Nd2Zr2O7 (Fd-3m): theory against experiment

Heat capacity at 300 K: lab: 223.39 J/(mol K) (heat capacity, 298 K) | calculated: PBEsol, quasi-harmonic to first order, at constant pressure, with the electrons' part, if any 227.7 J/(K mol Nd2Zr2O7); r2SCAN, quasi-harmonic to first order, at constant pressure, with the electrons' part, if any 226.6 J/(K mol Nd2Zr2O7)
Shear modulus: lab: 86 GPa (powder) | calculated: r2SCAN+rVV10 95 GPa; DFT (r2SCAN) 94 GPa
Density: lab: 6270 kg/m³, or 6.27 g/cm³ | calculated: r2SCAN+rVV10 6.35 g/cm³; DFT (r2SCAN) 6.3 g/cm³; DFT (PBEsol) 6.504 g/cm³